DFT results

When the ScMoO₄ (010) surface (space group Pbcn, orthorhombic) (terminated by 2 O, with Mo beneath) is calculated with r2SCAN+U, the filled surface states above valence top is 0.10 eV and the tensile surface stress averaged over directions is -1.3 N/m.
We ran HSE06 on SrHg₃Ti₄O₁₂ (space group R3̄, rhombohedral) and found that its calculated least direct gap is 3.51 eV.
We ran optB86b-vdW on a neutral Se vacancy defect in a sheet of WMoS₃Se (36-atom cell) (remark: doubtful) and found that its electron affinity is 4.83 eV.
We ran r²SCAN on BaMgZn (space group C2/m, monoclinic) and found that its permittivity at 633 nm (ε1) is -3.0 and its permittivity at 633 nm (ε2) is 13.
When Gd2NiPtO6 (space group P21/c) is calculated with r2SCAN+U, the Curie Weiss temperature is -2.3 K.
When Tl₂SnO₃ (space group Pnma, orthorhombic) (at 300 K) is calculated with r²SCAN, the median speed (heat carriers along the best direction) is 1.8 km/s and the median lifetime (heat carriers along the best direction) is 1.7 ps.
We ran r²SCAN on Hf5Ge3 (space group P63/mcm) and found that its resistivity times mean free path along worst axis is 31.7 ×10⁻¹⁶ Ω m².
When IrAsTe (space group P2₁3, cubic) is calculated with r²SCAN, the isochoric specific heat at 298 K is 0.178 J/(g K).
When TlAgF₅ (space group Immm, orthorhombic) is calculated with r²SCAN, the distance to the next valence band of its spin is 0.13 eV.
We ran PBEsol on zincblende SiGe (at 6 GPa) (remark: without LO-TO splitting) and found that its highest zone-center phonon frequency is 433 cm⁻¹. Experimentally, Si0.5Ge0.5 (diamond-type random alloy, Fd-3m) has a highest zone-centre phonon of 490 cm⁻¹ (film, 300 K, Raman scattering).
When BeCd₂Se₂Te (space group P3m1, trigonal) is calculated with PBEsol, the elastic constant C13 is 36.85 GPa, the elastic constant C33 is 103.5 GPa, the elastic constant C44 is 16.98 GPa, the Poisson's ratio (Hill average) is 0.334, the longitudinal speed of sound in a polycrystal is 3.821 km/s and the transverse speed of sound in a polycrystal is 1.907 km/s.
When YMgB₄ (space group Cmmm, orthorhombic) is calculated with r²SCAN, the shear modulus is 152 GPa and the Young's modulus is 346 GPa.